Calculated properties

Compound; Space group; Functional; Valence-band-to-4f charge-transfer energy [eV]; Valency of the lanthanide ion within Hubbard-I
Eu2Hf2O7; P-4m2, no. 115; the Hubbard-I limit (on PBEsol, with multiplets scaled to measurement); 3.3; 3